First-principles data

crystal; space group; case; functional; remark; result; lab value
CaMgIn4S8; R3m; temperature: 600 K; DFT (r2SCAN); -; "lattice thermal conductivity 1.1 W/(m K); isotopically pure lattice thermal conductivity 1.1 W/(m K); lattice thermal conductivity in 100 nm grains 0.88 W/(m K); lattice thermal diffusivity 0.62 mm²/s; isochoric heat capacity 1.71 MJ/(m³ K); heat capacity weighted anharmonic linewidth percent of frequency 7.8"; -
OsTe2; Pnnm; temperature: 300 K; DFT (r2SCAN); -; "lattice thermal conductivity (a) 27 W/(m K); lattice thermal conductivity (b) 24 W/(m K); lattice thermal conductivity (c) 39 W/(m K)"; -
MgV4O10; P-1; temperature: 600 K; r²SCAN+U; -; "lattice thermal conductivity (a) 3.8 W/(m K); lattice thermal conductivity (b) 4.7 W/(m K); lattice thermal conductivity (c) 4.7 W/(m K)"; -
CsGdCdSe3; Cmcm; at 300 K; r²SCAN+rVV10; -; "lattice thermal conductivity 1.3 W/(m K); isotopically pure lattice thermal conductivity 1.3 W/(m K); lattice thermal conductivity in 100 nm grains 1.1 W/(m K); lattice thermal diffusivity 1.0 mm²/s; isochoric heat capacity 1.28 MJ/(m³ K); heat capacity weighted anharmonic linewidth percent of frequency 1.8"; -
GaTe; R3m; temperature: 300 K; r²SCAN+rVV10; -; "lattice thermal conductivity 12 W/(m K); isotopically pure lattice thermal conductivity 12 W/(m K); lattice thermal conductivity in 100 nm grains 5.7 W/(m K); lattice thermal diffusivity 9.1 mm²/s; isochoric heat capacity 1.31 MJ/(m³ K); heat capacity weighted anharmonic linewidth percent of frequency 0.64"; GaTe (C2/m): thermal conductivity 8 W/(m K) (single crystal, 300 K, laser flash)
Zn2GaSbO6; R3; at 600 K; DFT (r2SCAN); -; "lattice thermal conductivity 3.6 W/(m K); isotopically pure lattice thermal conductivity 3.6 W/(m K); lattice thermal conductivity in 100 nm grains 2.8 W/(m K); lattice thermal diffusivity 0.97 mm²/s; isochoric heat capacity 3.68 MJ/(m³ K); heat capacity weighted anharmonic linewidth percent of frequency 5.4"; -
Ca2MnWO6; R3; temperature: 600 K; r²SCAN+U; -; "lattice thermal conductivity (a) 2.4 W/(m K); lattice thermal conductivity (b) 2.4 W/(m K); lattice thermal conductivity (c) 1.9 W/(m K)"; -
Sr3AlP3; Pnma; temperature: 600 K; r²SCAN+rVV10; -; "lattice thermal conductivity 1.4 W/(m K); isotopically pure lattice thermal conductivity 1.4 W/(m K); lattice thermal conductivity in 100 nm grains 1.1 W/(m K); lattice thermal diffusivity 0.89 mm²/s; isochoric heat capacity 1.56 MJ/(m³ K); heat capacity weighted anharmonic linewidth percent of frequency 3.6"; -
Hf2Ge; I4/mcm; temperature: 600 K; DFT (r2SCAN); "metallic, and in good metals electrons carry most of the heat; by r2SCAN, their part is 31 W/(m K) at 300 K; the lattice part leaves out scattering by electrons, so may be too high"; "lattice thermal conductivity (a) 8.9 W/(m K); lattice thermal conductivity (b) 8.9 W/(m K); lattice thermal conductivity (c) 12 W/(m K)"; -
RbTlO2; R-3m; temperature: 300 K; DFT (r2SCAN); -; "lattice thermal conductivity (a) 4.6 W/(m K); lattice thermal conductivity (b) 4.6 W/(m K); lattice thermal conductivity (c) 3.1 W/(m K)"; -
Y2CS; R-3m; temperature: 300 K; DFT (r2SCAN); -; "lattice thermal conductivity (a) 13 W/(m K); lattice thermal conductivity (b) 13 W/(m K); lattice thermal conductivity (c) 10 W/(m K)"; -
Ba3LaRhO6; R-3c; temperature: 600 K; DFT (r2SCAN); -; "lattice thermal conductivity (a) 2.0 W/(m K); lattice thermal conductivity (b) 2.0 W/(m K); lattice thermal conductivity (c) 3.0 W/(m K)"; -
Na2Ho2B2TeO10; P21/c; temperature: 300 K; DFT (r2SCAN); -; "lattice thermal conductivity (a) 2.7 W/(m K); lattice thermal conductivity (b) 3.6 W/(m K); lattice thermal conductivity (c) 4.2 W/(m K)"; -
Cu2ZnSiS4; Pmn21; temperature: 300 K; DFT (r2SCAN); -; "lattice thermal conductivity 7.7 W/(m K); isotopically pure lattice thermal conductivity 7.8 W/(m K); lattice thermal conductivity in 100 nm grains 2.7 W/(m K); lattice thermal diffusivity 3.8 mm²/s; isochoric heat capacity 2.03 MJ/(m³ K); heat capacity weighted anharmonic linewidth percent of frequency 2.3"; -
Zr2O(AsO4)2; C2/m; temperature: 600 K; DFT (r2SCAN); -; "lattice thermal conductivity 1.8 W/(m K); isotopically pure lattice thermal conductivity 1.8 W/(m K); lattice thermal conductivity in 100 nm grains 1.7 W/(m K); lattice thermal diffusivity 0.70 mm²/s; isochoric heat capacity 2.61 MJ/(m³ K); heat capacity weighted anharmonic linewidth percent of frequency 6.1"; -
Lu2CdSe4; Fd-3m; temperature: 600 K; r²SCAN+rVV10; -; "lattice thermal conductivity 1.8 W/(m K); isotopically pure lattice thermal conductivity 1.8 W/(m K); lattice thermal conductivity in 100 nm grains 1.1 W/(m K); lattice thermal diffusivity 1.2 mm²/s; isochoric heat capacity 1.51 MJ/(m³ K); heat capacity weighted anharmonic linewidth percent of frequency 3.8"; -
FePSe; P21/c; temperature: 600 K; DFT (r2SCAN); -; "lattice thermal conductivity 14 W/(m K); isotopically pure lattice thermal conductivity 15 W/(m K); lattice thermal conductivity in 100 nm grains 9.9 W/(m K); lattice thermal diffusivity 5.2 mm²/s; isochoric heat capacity 2.76 MJ/(m³ K); heat capacity weighted anharmonic linewidth percent of frequency 0.50"; -
HfGeTe4; Cmc21; temperature: 600 K; r²SCAN+rVV10; -; "lattice thermal conductivity (a) 3.1 W/(m K); lattice thermal conductivity (b) 0.49 W/(m K); lattice thermal conductivity (c) 1.2 W/(m K)"; -
CrW3S8; P-6m2; temperature: 600 K; r²SCAN+rVV10; "metallic, and in good metals electrons carry most of the heat; the lattice part leaves out scattering by electrons, so may be too high"; "lattice thermal conductivity 51 W/(m K); isotopically pure lattice thermal conductivity 57 W/(m K); lattice thermal conductivity in 100 nm grains 21 W/(m K); lattice thermal diffusivity 23 mm²/s; isochoric heat capacity 2.21 MJ/(m³ K); heat capacity weighted anharmonic linewidth percent of frequency 0.49"; -
Ca2HfS4; Cmmm; temperature: 300 K; DFT (r2SCAN); -; "lattice thermal conductivity 5.7 W/(m K); isotopically pure lattice thermal conductivity 5.8 W/(m K); lattice thermal conductivity in 100 nm grains 4.0 W/(m K); lattice thermal diffusivity 3.8 mm²/s; isochoric heat capacity 1.52 MJ/(m³ K); heat capacity weighted anharmonic linewidth percent of frequency 1.8"; -
CuGa5O8; F-43m; at 300 K; DFT (r2SCAN); -; "lattice thermal conductivity 3.6 W/(m K); isotopically pure lattice thermal conductivity 3.6 W/(m K); lattice thermal conductivity in 100 nm grains 2.8 W/(m K); lattice thermal diffusivity 1.2 mm²/s; isochoric heat capacity 3.08 MJ/(m³ K); heat capacity weighted anharmonic linewidth percent of frequency 2.7"; -
ZnSc2O4; Fd-3m; temperature: 600 K; DFT (r2SCAN); -; "lattice thermal conductivity 7.0 W/(m K); isotopically pure lattice thermal conductivity 7.0 W/(m K); lattice thermal conductivity in 100 nm grains 4.8 W/(m K); lattice thermal diffusivity 2.1 mm²/s; isochoric heat capacity 3.26 MJ/(m³ K); heat capacity weighted anharmonic linewidth percent of frequency 4.1"; -
Mg3In2S6; R3; temperature: 300 K; r²SCAN+rVV10; -; "lattice thermal conductivity 4.0 W/(m K); isotopically pure lattice thermal conductivity 4.0 W/(m K); lattice thermal conductivity in 100 nm grains 2.3 W/(m K); lattice thermal diffusivity 2.7 mm²/s; isochoric heat capacity 1.51 MJ/(m³ K); heat capacity weighted anharmonic linewidth percent of frequency 1.4"; -
SrMg2As2; P-3m1; at 600 K; r²SCAN+rVV10; -; "lattice thermal conductivity 4.0 W/(m K); isotopically pure lattice thermal conductivity 4.0 W/(m K); lattice thermal conductivity in 100 nm grains 3.1 W/(m K); lattice thermal diffusivity 2.5 mm²/s; isochoric heat capacity 1.64 MJ/(m³ K); heat capacity weighted anharmonic linewidth percent of frequency 2.1"; -
Ba2Ca2Sb2O; I4/mmm; temperature: 600 K; r²SCAN+rVV10; -; "lattice thermal conductivity (a) 2.0 W/(m K); lattice thermal conductivity (b) 2.0 W/(m K); lattice thermal conductivity (c) 0.83 W/(m K)"; -
Mg2GaO2(BO3); Pbam; temperature: 300 K; DFT (r2SCAN); -; "lattice thermal conductivity (a) 8.1 W/(m K); lattice thermal conductivity (b) 7.8 W/(m K); lattice thermal conductivity (c) 19 W/(m K)"; -
VIr3; Pm-3m; at 600 K; DFT (r2SCAN); "metallic, and in good metals electrons carry most of the heat; by r2SCAN, their part is 67 W/(m K) at 300 K; the lattice part leaves out scattering by electrons, so may be too high"; "lattice thermal conductivity 5.7 W/(m K); isotopically pure lattice thermal conductivity 5.7 W/(m K); lattice thermal conductivity in 100 nm grains 4.9 W/(m K); lattice thermal diffusivity 1.9 mm²/s; isochoric heat capacity 2.96 MJ/(m³ K); heat capacity weighted anharmonic linewidth percent of frequency 2.1"; -
AgCuCdSnSe4; I-4; temperature: 300 K; r²SCAN+rVV10; -; "lattice thermal conductivity (a) 1.3 W/(m K); lattice thermal conductivity (b) 1.3 W/(m K); lattice thermal conductivity (c) 1.2 W/(m K)"; -
AuS; C2/m; temperature: 600 K; r²SCAN+rVV10; -; "lattice thermal conductivity (a) 0.83 W/(m K); lattice thermal conductivity (b) 9.9 W/(m K); lattice thermal conductivity (c) 0.96 W/(m K)"; -
Sr5As2OSe; Cmc21; temperature: 600 K; r²SCAN+rVV10; -; "lattice thermal conductivity 0.78 W/(m K); isotopically pure lattice thermal conductivity 0.78 W/(m K); lattice thermal conductivity in 100 nm grains 0.71 W/(m K); lattice thermal diffusivity 0.54 mm²/s; isochoric heat capacity 1.44 MJ/(m³ K); heat capacity weighted anharmonic linewidth percent of frequency 5.2"; -
Sc2(TeO3)3; P63/m; at 600 K; DFT (r2SCAN); -; "lattice thermal conductivity (a) 0.78 W/(m K); lattice thermal conductivity (b) 0.78 W/(m K); lattice thermal conductivity (c) 1.9 W/(m K)"; -
Ba3AlP3; Cmce; at 300 K; r²SCAN+rVV10; -; "lattice thermal conductivity 1.5 W/(m K); isotopically pure lattice thermal conductivity 1.5 W/(m K); lattice thermal conductivity in 100 nm grains 1.0 W/(m K); lattice thermal diffusivity 1.2 mm²/s; isochoric heat capacity 1.28 MJ/(m³ K); heat capacity weighted anharmonic linewidth percent of frequency 2.6"; -